DFT results

Calculations on tetragonal Ca₄ZrPd₅ (P4/mmm, tetragonal) with r²SCAN yield a ΔEf of -0.7 eV/atom.
Calculations on monoclinic potassium tetrachloroaurate(III) (KAuCl₄) (P2₁/c, monoclinic) with r2SCAN+rVV10 yield a m* of holes at 2° from the c-axis of 2.1 m0, a hole effective mass along the b axis of 5.5 m0 and a hole effective mass at 2° from the normal to the bc plane of 21 m0.
With r2SCAN+rVV10, we obtain for melt-quenched amorphous Ga₃₃Si₅.₈O₆₁.₂ (remark: a learned potential made the glass) a volumetric mass density of 4.79 g/cc.
With r2SCAN+U, we obtain for monoclinic MgV₄O₈ (C2, monoclinic) a ΔEf of -2.5 eV/atom.
Calculations on orthorhombic Sc₄TeS₂ (Cmcm, orthorhombic) with r²SCAN yield a N(EF) with SOC of 0.59 per eV per atom.
With r²SCAN, we obtain for BaLaCuF7 (P1) (remark: the magnetic order is undecided) a magnetic moment of 0.0 μB per atom.
Calculations on monoclinic Ti₅TaC₅ (C2/m, monoclinic) with r²SCAN yield a shear modulus of elasticity of 173 GPa and a tensile modulus of 418 GPa.
Calculations on Ba3ScTa2O9 (P-3m1) with r²SCAN yield an average QTAIM atomic volume of Ba of 21.5 Å³, an average QTAIM atomic volume of Sc of 8.5 Å³, an average QTAIM atomic volume of Ta of 9.4 Å³ and an average QTAIM atomic volume of O of 13.0 Å³.
Calculations on tetragonal neodymium oxyhydride (NdHO) (P4/nmm, tetragonal) (at 600 K) with r²SCAN yield a median MFP of heat-carrying phonons of 50 nm, a median group velocity of heat-carrying phonons of 2.9 km s⁻¹ and a median relaxation time τ of the heat carriers of 13 ps.
With r²SCAN, we obtain for layered antiperovskite Li₇O₂Br₃ (I4/mmm, tetragonal) (at 300 K) a cubic-to-harmonic force ratio in percent at classical thermal displacements of 18, a percent of heat-carrying phonon scattering due to four-phonon processes of 17 and a Wigner coherence term as a percentage of total κL of 19.
Calculations on Pd2AgSn (Fm-3m) with r²SCAN yield an elastic stiffness constant C11 of 152 GPa, an elastic stiffness constant C12 of 140 GPa and an elastic stiffness constant C44 of 64.4 GPa.
Calculations on tetragonal erbium orthovanadate (ErVO₄) (I4₁/amd, tetragonal) with B3LYP yield an elastic modulus C33 of 318 GPa, an elastic modulus C44 of 50.2 GPa and an elastic modulus C66 of 22.9 GPa. Experimentally, it has a C33 of 313 GPa (Brillouin scattering), a C44 of 50.1 GPa (Brillouin scattering) and a C66 of 17.7 GPa (Brillouin scattering).
Calculations on 9R-barium manganite with r2SCAN+U yield a Ba 5p electron count per atom (filled states) of 5.9, a centre of gravity of the occupied Ba 5p states with respect to the top of the valence band of -10.37 eV, a Mn 3d electron count per atom (filled states) of 4.8, a centre of gravity of the occupied Mn 3d states with respect to the top of the valence band of -3.67 eV, an O 2p electron count per atom (filled states) of 5.1 and a centre of gravity of the occupied O 2p states with respect to the top of the valence band of -2.18 eV.
With r²SCAN, we obtain for tetragonal B₃N₂P (I4̄m2, tetragonal) (-0.75% biaxial strain in the (110) plane) a lattice parameter a of 2.779 Å, a lattice parameter c of 11.78 Å, a crystal density of 3.339 g/cc, an avg. NN distance rNN of 1.669 Å, a minimum first-shell coordination distance d_min of N of 1.630 Å and a maximum distance from N to its first-shell neighbors of 1.636 Å.
With r2SCAN+D3(BJ), we obtain for hexagonal Sb2Te (P-3m1) (+1.6% uniaxial strain along [1-100]) a ⟨ε⊥⟩ of -0.647 %.
With r²SCAN, we obtain for 1111-type CaFeAsF a Ca c-axis RMS displacement at 298 K of 0.100 Å, a root mean square atomic displacement (Ca, ⊥ c, 298 K) of 0.089 Å, a Fe c-axis RMS displacement at 298 K of 0.093 Å, a root mean square atomic displacement (Fe, ⊥ c, 298 K) of 0.083 Å, an As c-axis RMS displacement at 298 K of 0.087 Å and a root mean square atomic displacement (As, ⊥ c, 298 K) of 0.083 Å.
With Boltzmann equation in r2SCAN, with B's mass set to 40, we obtain for chalcopyrite CuBSe2 (I-42d) (temperature: 300, mass of: B, mass: 40.0) an off-diagonal share of the phonon thermal conductivity at 300 K from r2SCAN Boltzmann transport with one atomic species assigned a different mass of 2.53 %, a relative weight of four-phonon processes in the scattering of heat-conducting phonons at 300 K after changing the mass of one atomic species (r2SCAN Boltzmann transport) of 6.0 %, a Λ50 at 300 K (phonon BTE, r2SCAN, mass of one element changed) of 85.7 nm, a lattice thermal conductivity along the a axis at 300 K from the Boltzmann transport equation in r2SCAN with the atomic mass of one element changed of 6.53 W/(m·K), a b-axis lattice thermal conductivity at 300 K (BTE, r2SCAN) with the atomic mass of one element changed of 6.53 W/(m·K) and a κph ∥ c (300 K, phonon BTE, DFT-r2SCAN, modified mass for one element) of 7.73 W/(m·K).
Calculations on La2Cl3 (C2/m) with r2SCAN+rVV10 yield a cell volume per atom of 31 Å3/atom.
With r2SCAN+rVV10 shifted to the HSE06 gap, we obtain for orthorhombic Cs₂AgAlSb₂ (Ibam, orthorhombic) a calculated offset of the absorption onset above the band gap of 0.72 eV, a direct absorption edge (α = 10 μm⁻¹) of 1.90 eV, a direct absorption coefficient at 589 nm of 12 per μm and an ideal PCE at 0.5 μm absorber thickness (direct transitions only) of 11.7 %.
With HSE06, we obtain for the B_Zr defect in ferroelectric orthorhombic zirconium dioxide a (+2/+1) CTL above the VBM of 0.85 eV, a (+2/+1) CTL below the CBM of 4.66 eV, a (+1/-1) CTL above the VBM of 1.29 eV and a (+1/-1) CTL below the CBM of 4.22 eV.
With DD-RSH-CAM, we obtain for the Va_Se defect in rock-salt calcium selenide (remark: further charges may be stable) a (+2/+1) CTL above the VBM of 1.70 eV, a (+2/+1) CTL below the CBM of 1.90 eV, a (+1/0) CTL above the VBM of 2.73 eV and a (+1/0) CTL below the CBM of 0.87 eV.
With r²SCAN, we obtain for orthorhombic strontium yttrium oxide (SrY₂O₄) (Cmcm, orthorhombic) (at 600 K) a cubic-to-harmonic force ratio in percent at classical thermal displacements of 21, a percent of heat-carrying phonon scattering due to four-phonon processes of 16 and a Wigner coherence term as a percentage of total κL of 13.
With r2SCAN+rVV10, we obtain for orthorhombic Cs₂Pt₂In (Immm, orthorhombic) a ΔEf of -0.3 eV/atom.
Calculations on monoclinic Zn₂Ge₂P₃Sb (C2, monoclinic) (-1.2% uniaxial strain along [010]) with HSE06 yield a maximum distance from Sb to its first-shell neighbors of 2.597 Å and a ⟨ε⊥⟩ of 0.370 %.